- FeHO2 (Cmc21, 16 atoms per cell, diffraction): unit cell volume (experimental) 149.1 Å³
- Si3N4 (β, P63/m, Z = 2, ceramic, sintered with BeO addition, X-ray diffraction): unit cell volume (experimental) 145.8 Å³
- Na2Ta4O11 (R-3c, hexagonal axes, Z = 6, diffraction): unit cell volume (experimental) 1223 Å³
- C4SO2 (Pca21, Z = 8, diffraction): unit cell volume (experimental) 821.5 Å³
- Ca2FeCuSeO3 (P4/nmm, Z = 2, powder XRD): unit cell volume (experimental) 227.9 Å³
- HfTe5 (Cmcm, 24 atoms per cell, 295 K, powder diffraction): unit cell volume (experimental) 790.5 Å³
- Fe4N (P-43m, Z = 1): unit cell volume (experimental) 54.74 Å³
- FeAs2H6NO8 (P-1, 54 atoms per cell, 298 K, diffraction): unit cell volume (experimental) 544.5 Å³
- Na2Zn3Se4O12 (C2/c, Z = 4, 293 K, diffraction): unit cell volume (experimental) 1189 Å³
- FeO (Fm-3m, Z = 4, diffraction): unit cell volume (experimental) 79.67 Å³
- C7H5N (P21/c, Z = 4, 296 K, diffraction): unit cell volume (experimental) 494.4 Å³
- YVO4 (I41/amd, Z = 4, diffraction): unit cell volume (experimental) 318.7 Å³
- Dy2Ti2O7 (Fd-3m, 88 atoms per cell, X-ray diffraction): unit cell volume (experimental) 1038 Å³
- MnFeH4NF6 (Pnc2, Z = 8, diffraction): unit cell volume (experimental) 1052 Å³
- Co3Sn2S2 (R-3m, hexagonal axes, 21 atoms per cell, powder X-ray diffraction): unit cell volume (experimental) 328.5 Å³
- Hf2Ge (CuAl2 type, I4/mcm, Z = 4): unit cell volume (experimental) 232.5 Å³
- SbPbClO2 (Cmcm, Z = 4, diffraction): unit cell volume (experimental) 373.8 Å³
- LiF (NaCl type, Fm-3m, Z = 4): unit cell volume (experimental) 63.52 Å³
- H18PbC6I6N2 (P21/c, Z = 2, 173 K, diffraction): unit cell volume (experimental) 1064 Å³
- C2H4ON (Ama2, 96 atoms per cell, 298 K, diffraction): unit cell volume (experimental) 854.4 Å³
- SmSF (P4/nmm, Z = 2, single crystal, 293 K, single-crystal X-ray diffraction): unit cell volume (experimental) 103.8 Å³
- C7H4Br2O (P21/m, Z = 2, 123 K, diffraction): unit cell volume (experimental) 362.8 Å³
- Sr2ZnN2 (I4/mmm, Z = 2, diffraction): unit cell volume (experimental) 192.4 Å³
- Al4P4C3O16 (Iba2, 216 atoms per cell, 100 K, diffraction): unit cell volume (experimental) 3378 Å³
- PBr2N (Pnma, 48 atoms per cell, diffraction): unit cell volume (experimental) 1278 Å³
- Li2VF6 (P42/mnm, 18 atoms per cell, powder X-ray diffraction): unit cell volume (experimental) 189.7 Å³
- Li4SrN2 (I41/amd, Z = 4): unit cell volume (experimental) 395 Å³
- Sc (hcp, P63/mmc, 2 atoms per cell): unit cell volume (experimental) 49.84 Å³
- Sn (β, I41/amd, 4 atoms per cell): unit cell volume (experimental) 108.1 Å³
- Lu2MgS4 (Fd-3m, 56 atoms per cell, diffraction): unit cell volume (experimental) 1313 Å³
- Ba24Ge100 (P4132, 124 atoms per cell, 298 K, XRD): unit cell volume (experimental) 3089 Å³
- BaAg2SnS4 (I222, Z = 2, single crystal, single-crystal X-ray diffraction): unit cell volume (experimental) 398.9 Å³